[r2SCAN+rVV10 shifted to the HSE06 gap] Fe(C3H6O)2(SCN)2 (P-1, triclinic): principal refractive index at 589 nm (32° from b) = 1.58, n(589 nm) at 18° from c = 1.65, index of refraction at 13° to the a-axis for a wavelength of 589 nm = 1.99
[r2SCAN] Ba3Al10TiO20 (C2/m, monoclinic): electron mass parallel to the c-axis = 1.8 m0
[r2SCAN] InNb4S8 (F-43m, cubic): mean Bader basin volume V_Bader of In = 18.2 Å³, mean Bader basin volume V_Bader of Nb = 13.2 Å³, mean Bader basin volume V_Bader of S = 24.2 Å³
[r2SCAN] Na3Y4AgSe4S4 (C2/m, monoclinic): cell volume per atom = 24 Å3/atom
[r2SCAN] CrRu6Al5 (Cmmm) (remark: metallic, and in good metals electrons carry most of the heat): ratio of bulk modulus to shear modulus = 1.95, vl = 6.88 km/s, shear-wave speed cs = 3.80 km/s, Debye-averaged speed of sound = 4.23 km/s, Debye temperature = 534 K, minimum lattice thermal conductivity = 1.4 W m-1 K-1
[r2SCAN] Y2PdGe6 (C2/m, monoclinic), (221) facet: workfunction = 4.1 eV
[PBEsol ΔSCF, scaled to measurement] Ca2ZrO4 (Pbam, orthorhombic): estimated position of the lowest-energy 4f–5d absorption of trivalent cerium = 2.80 eV
[r2SCAN] YHfN2 (Fd-3m, cubic), (100) facet: surface energy γ = 1.4 J/m²
[TASK] BaAu6O4 (Fm-3m, cubic): computed energy band gap = 2.7 eV
[r2SCAN+rVV10] Ba5P8 (C2/m, monoclinic), T/K = 300: constant-volume volumetric heat capacity ρc_v = 1.29 MJ/(m³ K), size of cubic forces relative to harmonic forces in per cent for classical thermal motion = 20
[HSE06] La2AsS (P4/mmm, tetragonal): density of states within about 0.2 eV of the Fermi energy = 0.283 states/eV per atom, average electron speed at the Fermi level = 8.760 10⁵ m/s
[r2SCAN+rVV10] Ca2RhBi2 (C2/m, monoclinic): shear elastic modulus = 22.5 GPa, modulus of elasticity in tension = 59.0 GPa, Poisson coefficient = 0.31, volumetric mass density = 7.51 g cm⁻³, incompressibility K = 50.1 GPa, universal anisotropy = 0.36
[r2SCAN] CrPt2Al4 (R-3m, rhombohedral): density of states within about 0.4 eV of the Fermi energy = 0.170 states/eV per atom, Hill shear modulus = 90.85 GPa, E_Hill = 228.6 GPa, elastic tensor component C11 = 295.0 GPa, elastic tensor component C12 = 108.2 GPa, elastic tensor component C13 = 76.55 GPa
[r2SCAN] BaCe2NpN5 (Immm, orthorhombic): nearest-neighbour bond length d(Np–N) = 2.07 angstrom, nearest-neighbour bond length d(Ce–N) = 2.29 angstrom, nearest-neighbour bond length d(Ba–N) = 3.08 angstrom
[r2SCAN] ordered In0.125Ga0.875As (F-43m, cubic): low-frequency dielectric constant = 14
[r2SCAN] La5Pt4AuAl15 (I4mm, tetragonal): mean atoms-in-molecules (AIM) charge on La = 1.48 e, mean atoms-in-molecules (AIM) charge on Pt = -3.52 e, mean atoms-in-molecules (AIM) charge on Au = -3.05 e, mean atoms-in-molecules (AIM) charge on Al = 0.65 e
[r2SCAN+rVV10] PtSb(10-10)/WC(10-11) interface: interface separation energy = 2.06 J/m², shortest nearest-neighbour distance across the interface = 2.33 angstrom, Φ(PtSb) − Φ(WC) = 0.401 eV
[r2SCAN+rVV10] Cs2CoFeS4 (Fddd, orthorhombic): ρλ along the worst axis = 295 ×10⁻¹⁶ Ω m², transport spin polarization Pt = 100 %
[r2SCAN] Ag2CuGaS4 (I-4, tetragonal): plasma frequency = 2.74 eV, RMS Fermi velocity = 2.66 ×10⁵ m/s, ρ0 × λ = 20.5 ×10⁻¹⁶ Ω m², plasma frequency along the direction where it is lowest = 2.67 eV, maximum plasma frequency = 2.78 eV, ρ0λ along the best axis = 19.5 ×10⁻¹⁶ Ω m²
[r2SCAN+rVV10] In6GaBi4 (P-6m2, hexagonal): L* value = 89, a* value = 2, CIELAB b* (+ yellow, − blue) = -3, C* (CIELAB color) = 4
[r2SCAN+rVV10 with HSE06 band edges] ordered CdSe0.5S0.5 (P3m1, trigonal), Se-on-Cd antisite (Se_Cd), Wyck. 1b, frac. coords. 1/3 2/3 0.48 (remark: further charges may be stable): no-phonon line energy for electron trapping by the defect in charge state +1 = 1.11 eV, lattice relaxation energy for electron capture by the +1 charge state = 0.53 eV, ⟨ħω⟩ (e⁻ capture, initial q = +1) = 20 meV, lower bound on the Huang–Rhys factor S for electron capture in charge state +1 = 26.0, classical energy barrier to non-radiative electron capture by the defect in charge state +1 = 0.16 eV, luminescence peak if a centre of charge +1 captures an electron radiatively = 0.58 eV
[r2SCAN] Y3AsOS2 (C2/m, monoclinic), lattice fixed to that of La3AsOS2: average nearest-neighbor distance = 2.597 angstrom, average first-shell bond length around the Y site = 2.818 angstrom
[r2SCAN] ZrVFe (Imma, orthorhombic): enthalpy of formation = -0.1 eV atom⁻¹
[r2SCAN] Ta9NbO25 (I-4): max. longitudinal piezo coefficient e = 0.10 C/m2, maximum longitudinal piezoelectric coefficient d33* = 1.0 pC/N, largest piezoelectric shear constant d = 2.0 pC/N, magnitude of dh = 0.0 pC/N, maximum longitudinal piezoelectric voltage coefficient = 3.2 mV m/N, largest squared electromechanical coupling coefficient for thickness vibration = 0.0 %
[r2SCAN] CaZnSi2O6 (C2/c): band-gap shift per unit pressure = 30.1 meV/GPa, computed volume deformation potential of the band gap aV = -2.46 eV, computed direct-gap volume deformation potential aV = -4.91 eV, incompressibility K = 81.5 GPa [experimental value: bulk modulus = 109.6 GPa (single crystal, high-pressure single-crystal X-ray diffraction)]
[r2SCAN+U] Ra2CaNpO6 (C2/m, monoclinic): mean Bader basin volume V_Bader of Ra = 26.9 Å³, mean Bader basin volume V_Bader of Ca = 11.3 Å³, mean Bader basin volume V_Bader of Np = 13.5 Å³, mean Bader basin volume V_Bader of O = 14.8 Å³
[r2SCAN+rVV10] TaTcOsGe (F-43m, cubic): volumetric mass density = 15.24 g cm⁻³, energy above the convex hull of competing phases = 6 meV/atom, atomization energy per atom = 7.24 eV atom⁻¹, DOS(EF) = 0.06 per eV per atom
[r2SCAN] SrSiO3 (strontium metasilicate) (R-3m, rhombohedral): shear elastic modulus = 103 GPa, modulus of elasticity in tension = 255 GPa
[r2SCAN+rVV10] Fm-3m LaBi(100) on R-3 BaSnF6(10-10): shortest nearest-neighbour distance across the interface = 2.19 angstrom, interfacial dipole = -1.00 eV
[r2SCAN] LaNi2RhGa4 (R-3m, rhombohedral): plasma frequency = 3.98 eV, RMS Fermi velocity = 5.04 ×10⁵ m/s, ρ0 × λ = 16.2 ×10⁻¹⁶ Ω m², plasma frequency along the direction where it is lowest = 2.66 eV, maximum plasma frequency = 4.50 eV, ρ0λ along the best axis = 13.2 ×10⁻¹⁶ Ω m²
[HSE06] SrFeF5 (C2/c, monoclinic): computed energy band gap = 5.0 eV
[r2SCAN+U] Ac2Cu2O5 (Pbam, orthorhombic): maximum local moment m_max = 0.64 μB, magnetization = 0.00 T